[MACE-MPA-0 (machine-learned potential)] Co-Pd-Ni compound CoPd5Ni6 (space group Pmm2, orthorhombic): ΔHf = 0.07 eV atom⁻¹
[DFT-r2SCAN] a-Si0.94Y0.06O1.72N0.17 (remark: a learned potential made the glass): energy of formation per atom = -2.753 eV atom⁻¹
[r²SCAN+rVV10 with HSE06 band edges] magnesium zinc selenide MgZnSe2 (space group Pmn2_1, orthorhombic), Se-on-Zn antisite: ZPL (h⁺ capture at q = -1) = 2.04 eV, lattice reorganization energy λ (h⁺ capture, initial q = -1) = 0.90 eV, mean phonon energy Eph for capture of a hole by the -1 charge state = 17 meV, lower bound on the electron–phonon coupling strength (Huang–Rhys S) for hole capture at defect charge -1 = 52.3, classical hole capture barrier (q = -1) = 0.36 eV, emission peak energy for radiative hole capture in charge state -1 = 1.14 eV
[DFT-r2SCAN] Y-Co-Ru compound Y2CoRu3 (space group R-3m, rhombohedral): imaginary part of the interband dielectric function at 0.5 eV = 67, imaginary part of the interband dielectric function at 0.75 eV = 59, imaginary part of the interband dielectric function at 1 eV = 54, imaginary part of the interband dielectric function at 1.25 eV = 58, imaginary part of the interband dielectric function at 1.5 eV = 50, imaginary part of the interband dielectric function at 2 eV = 31
[DFT-r2SCAN] ScTiIr (space group P-62m): mean atoms-in-molecules (AIM) basin volume for Sc = 11.2 Å³, mean atoms-in-molecules (AIM) basin volume for Ti = 11.2 Å³, mean atoms-in-molecules (AIM) basin volume for Ir = 31.9 Å³
[DFT-r2SCAN] Sr-Al compound Sr5Al6 (space group P-6m2, hexagonal) (remark: metallic, and in good metals electrons carry most of the heat): K/G = 1.66, longitudinal sound velocity = 4.59 km/s, transverse acoustic velocity = 2.66 km/s, average sound velocity = 2.95 km/s, θD = 286 K, minimum phonon thermal conductivity = 0.58 W/m·K
[DFT-HSE06] Li8N2Se (space group I41md), Ce on Li's site, site 4a at 0 0 0.42: (3+/2+) charge transition level above the VBM = 1.12 eV, (3+/2+) charge transition level below the CBM = 1.88 eV, (2+/0) charge transition level above the VBM = 2.81 eV, (2+/0) charge transition level below the CBM = 0.19 eV, (0/2-) charge transition level above the VBM = 2.99 eV, (0/2-) charge transition level below the CBM = 0.01 eV
[DFT-r2SCAN] scandium gold nitride Sc3AuN (space group C2/c, monoclinic): free-carrier plasma energy without interband screening = 2.86 eV, lowest of the three principal unscreened plasma energies = 2.72 eV, first (lowest) plasmon energy = 13.09 eV, fraction of incident sunlight absorbed by an opaque specimen = 57 %, visible light transmittance of a 10 nm film = 37 %, hyperbolic window width = 0.00 eV
[r²SCAN+rVV10] C6H6B2O4F2 (space group P-1): energy separation between the two highest valence bands = 0.46 eV
[r²SCAN+rVV10] tantalum nickel sulfide Ta2NiS4 (space group P-3m1, trigonal): ΔHf = -1.05 eV atom⁻¹
[DFT-r2SCAN] Li2Ni12P7 (space group P-6): B0 = 169 GPa
[DFT-r2SCAN] cesium chromium sulfide CsCr5S8 (space group C2/m, monoclinic), temperature: 300 K: intragrain lattice thermal conductivity along a for a grain size of 100 nm = 2.6 W/m·K, lattice thermal conductivity along the b axis within a single 100 nm grain = 10 W/m·K, lattice thermal conductivity κL of an individual 100 nm crystallite along the c axis = 2.0 W/m·K
[HSE06+D3] AlGa3Te3Se (space group Cm), +1% biaxial strain in the (001) plane: unit-cell edge length a = 6.983 Å, lattice constant b = 4.036 Å, c-axis length = 16.98 Å, calculated density = 4.845 g/cc, mean nearest-neighbor separation = 2.544 Å, shortest bond length from Ga to its first coordination sphere = 2.444 Å
[r²SCAN+rVV10] P4_2/mnm TaO2(100)/R-3m Bi2Te3(0001) stack: shortest film–substrate distance = 3.29 Å
[r²SCAN+rVV10 shifted to the HSE06 gap] C18H16Cl2N2O2 (space group P-1, triclinic): real part of the refractive index at 589 nm with the electric field 40° off the b axis = 1.66, refractive index at 589 nm for light polarized at 19° to a = 1.81, n(589 nm) at 44° from c = 1.93
[r²SCAN+rVV10] Sn4AsSe6 (space group Cc, monoclinic): Fermi-level DOS projected onto Sn 5s orbitals (per eV per Sn atom) = 0.26, Fermi-level DOS projected onto Sn 5p orbitals (per eV per Sn atom) = 0.14, Fermi-level DOS projected onto As 4s orbitals (per eV per As atom) = 0.034, Fermi-level DOS projected onto As 4p orbitals (per eV per As atom) = 0.066, Fermi-level DOS projected onto Se 4p orbitals (per eV per Se atom) = 0.42
[B3LYP] hemimorphite (Zn4Si2O7(OH)2·H2O): ΔHf = -1.91 eV atom⁻¹ [lab value: formation enthalpy -3865 kJ/mol for Zn4Si2H4O10 (298.15 K, melt solution calorimetry)]
[DFT-HSE06] α-quartz SiO2, H interstitial defect adjacent to Al incorporated on the Si sublattice (remark: Al_Si–H_i(-2) is lower with its parts further apart): total magnetisation (charge state -2) = 0 Bohr magnetons
[r²SCAN+rVV10] amorphous La47Al28Hf25 oxide (remark: a learned potential made the glass): mass density (ρ) = 6.31 g/cc
[r²SCAN+rVV10] Ag2Ge3Br8 (space group C2/m, monoclinic): occupation n_4d per Ag atom = 9.9, DOS-weighted average of E − E_VBM over occupied Ag 4d states = -2.67 eV, occupation n_4s per Ge atom = 2.0, DOS-weighted average of E − E_VBM over occupied Ge 4s states = -6.61 eV, occupation n_4p per Ge atom = 1.6, occupation n_4p per Br atom = 5.3
[PET-MAD-S 1.6 (machine-learned potential)] cadmium mercury zinc telluride CdHg2Zn2Te5 (space group R3m, rhombohedral), using the MgHg2Zn2Te5 cell parameters: frequency of the lowest Γ-point optical mode (negative values denote imaginary frequencies) = 19.01 cm⁻¹
[r²SCANh+SOC] HgZn3S3Te (space group R3m, rhombohedral), uniaxial [1-100] strain of +1.6%: average volume per atom = 23.1 Å³/atom
[r²SCAN+rVV10 with HSE06 band edges] single-layer ZrNCl in contact with Ag(110) (remark: this method failed a lab check: a barrier's change between two contacts, against spectra): ΦBn = 0.096 eV, ΦBp = 2.785 eV
[DFT-r2SCAN] vanadium chromium carbide VCrC (space group P2_1/c, monoclinic) (remark: metallic, and in good metals electrons carry most of the heat): K/G = 1.40, longitudinal sound velocity = 7.99 km/s, transverse acoustic velocity = 4.83 km/s, average sound velocity = 5.34 km/s, θD = 727 K, minimum phonon thermal conductivity = 2.1 W/m·K